{"compound": "Fm-3m LiF(100) on R-3m LiCoO2(10-14)", "method": "r2SCAN+rVV10 with HSE06 band edges", "valence band offset Ev(LiF) − Ev(LiCoO₂) [eV]": -3.79, "conduction band offset Ec(LiF) − Ec(LiCoO₂) [eV]": 3.81, "experiment": "the interface of LiF with LiCoO2: valence band offset 4.5 eV (LiCoO2's edge is the higher, film)"}
{"compound": "cubic PrH₂(111) on monoclinic Ta₂Se₃(10-1)", "method": "r2SCAN+rVV10", "work of separation [J/m^2]": 1.23, "shortest interfacial contact distance [angstrom]": 2.09, "work function difference (PrH₂ minus Ta₂Se₃) [eV]": -1.76}
{"compound": "YCoAl₄", "space_group": "Cmcm", "method": "r2SCAN", "remark": "metallic, and in good metals electrons carry most of the heat", "bulk-to-shear modulus ratio": 1.49, "longitudinal wave velocity [km s⁻¹]": 6.73, "transverse wave speed cT [km s⁻¹]": 4.00, "average sound velocity [km s⁻¹]": 4.43, "Debye temp. [K]": 513, "minimum lattice contribution to the thermal conductivity [W/(m·K)]": 1.2}
{"compound": "Ca₅Hg₃", "space_group": "I4/mcm", "method": "r2SCAN", "ΔEf [eV per atom]": -0.48, "experiment": "formation enthalpy -360 kJ/mol (298 K, Knudsen effusion mass spectrometry)"}
{"compound": "Be₂Hg₂Se₃Te", "space_group": "Cm", "method": "PBEsol", "mean atomic volume [Å3/atom]": 23.9}
{"compound": "TlPtAsO₆", "space_group": "P312", "method": "r2SCAN", "ΔEf [eV per atom]": -1.01}
{"compound": "MnSc₂VO₆", "space_group": "P1", "method": "r2SCAN+U", "CBM effective mass [m_e]": 21.00}
{"compound": "MgS2", "space_group": "Pa-3", "method": "r2SCAN", "conduction-band Fröhlich electron–phonon coupling constant": 1.28, "electron polaron binding energy Ep [meV]": 57, "electron polaron effective mass [m_e]": 1.0, "hole polaron coupling constant (Froehlich alpha)": 1.74, "binding energy E_pol of a hole polaron [meV]": 78, "average energy of the polar longitudinal-optic modes [meV]": 44}
{"compound": "MgMn₂B₆", "space_group": "Immm", "method": "r2SCAN", "average Bader volume per Mg atom [Å³]": 5.8, "average Bader volume per Mn atom [Å³]": 9.1, "average Bader volume per B atom [Å³]": 9.3}
{"compound": "Ru₅Co₂Ni", "space_group": "R-3m", "method": "PBEsol", "magnetization M [μB per atom]": 0.31}
{"compound": "AgCuZnSnTe₄", "space_group": "I-4", "system": "v_Cu center", "method": "HSE06", "(0/-) defect level above the top of the valence band [eV]": 0.06, "(0/-) defect level below the bottom of the conduction band [eV]": 0.38}
{"compound": "β-PbF₂", "method": "r2SCAN+rVV10", "mean atomic volume [Å3/atom]": 17.1, "experiment": "volume 17.38 Å³/atom (diffraction)"}
{"compound": "ZnCrTeO₆", "space_group": "P-31c", "method": "r2SCAN", "me* (∥ ab) [m_e]": 10, "electron m* (∥ c) [m_e]": 11}
{"compound": "CoSi/3C-SiC(100) interface", "method": "r2SCAN", "specific interface energy γi [J/m^2]": 1.71}
{"compound": "ScZr₂C₂N", "space_group": "P-3m1", "system": "nonmagnetic calculation", "method": "r2SCAN", "mean atomic volume [Å3/atom]": 12.7}
{"compound": "Ca₃PtAl₃Sn₂", "space_group": "P-62m", "method": "r2SCAN", "average Bader volume per Ca atom [Å³]": 13.9, "average Bader volume per Pt atom [Å³]": 38.7, "average Bader volume per Al atom [Å³]": 14.8, "average Bader volume per Sn atom [Å³]": 38.9}
{"compound": "ZnAl₂O₄ spinel", "space_group": "Fd-3m", "system": "Alᵢ center", "method": "HSE06", "remark": "further charges may be stable", "(3+/+) defect level above the top of the valence band [eV]": 4.79, "(3+/+) defect level below the bottom of the conduction band [eV]": 1.19, "(+/0) defect level above the top of the valence band [eV]": 5.92, "(+/0) defect level below the bottom of the conduction band [eV]": 0.07}
{"compound": "1T-Ta₂CS₂", "system": "v_S (q = 0) center, sulfur chemical potential at its upper limit", "method": "r2SCAN+rVV10", "ΔEf [eV]": 2.63}
{"compound": "PbSnZnSe₃", "space_group": "I4mm", "method": "PBEsol", "remark": "without LO-TO splitting", "highest optical phonon frequency at Γ [cm^-1]": 211}
{"compound": "orthorhombic MgSiN₂", "space_group": "Pna2₁", "system": "temperature: 900, bands: hse06, carriers: holes, doping: 19", "method": "phonons at Γ and the response to a field (r2SCAN)", "DC dielectric constant specified in the AMSET settings": 8.3, "ħω_po [meV]": 102}
{"compound": "Sr3MnRuO7", "space_group": "I4mm", "method": "r2SCAN+U", "D_calc [g/cc]": 5.70}
{"compound": "Ca2Pt2Ga", "space_group": "Immm", "method": "AM05", "remark": "doubtful: it includes the strain energy of another functional's geometry", "ΔEf [eV per atom]": -0.88}
{"compound": "Ca2SnO4", "space_group": "Pbam", "method": "r2SCAN+rVV10", "D_calc [g/cc]": 4.84, "energy relative to competing phases [meV/atom]": -24, "crystal binding energy relative to isolated atoms [eV per atom]": 5.56}
{"compound": "PtSiSb", "space_group": "P2₁/c", "method": "r2SCAN", "second-order elastic constant C11 [GPa]": 248, "second-order elastic constant C12 [GPa]": 69.7, "second-order elastic constant C13 [GPa]": 76.6, "second-order elastic constant C22 [GPa]": 312, "second-order elastic constant C23 [GPa]": 62.9, "second-order elastic constant C33 [GPa]": 245}
{"compound": "CaIn₅Ga", "space_group": "P4/mmm", "method": "r2SCAN", "shear modulus G [GPa]": 11.8, "modulus of elasticity [GPa]": 32.3, "Poisson's ratio": 0.38, "D_calc [g/cc]": 6.29, "hydrostatic bulk modulus [GPa]": 43.2, "universal elastic anisotropy index": 0.25}
{"compound": "Ag₂AlGaO₄", "space_group": "P2/m", "method": "SevenNet-0 (machine-learned potential)", "remark": "without LO-TO splitting", "highest optical phonon frequency at Γ [cm^-1]": 624}
{"compound": "NaTbSi2O6", "space_group": "P-1", "method": "G₀W₀@r2SCAN", "remark": "4f levels left out", "computed G0W0 band gap [eV]": 7.50}
{"compound": "6H-SiC", "space_group": "P63mc", "system": "C vacancy, site 2b at 1/3 2/3 0.04, in the growth that favours it most", "method": "r2SCAN with HSE06 band edges", "formation energy with the Fermi level at midgap [eV]": 3.65}
{"compound": "cubic PbTe(111) on rhombohedral Bi₂Se₃(0001)", "method": "r2SCAN+rVV10", "work of separation [J/m^2]": 0.24, "shortest interfacial contact distance [angstrom]": 3.15}
{"compound": "NpSe₄Br₆", "space_group": "P-1", "method": "r2SCAN+rVV10", "Np local moment [Bohr magnetons]": 2.95}
{"compound": "SnGe₄SiN₈", "space_group": "F-43m", "system": "v_N (q = 0) center (next to 3 Ge and 1 Sn), 28-atom cell, chemical potentials of the pure elements", "method": "r2SCAN", "ΔEf [eV]": 2.08}
{"compound": "Eu₂RhIrSn₄", "space_group": "Amm2", "method": "r2SCAN", "magnetization M [μB per atom]": 1.73}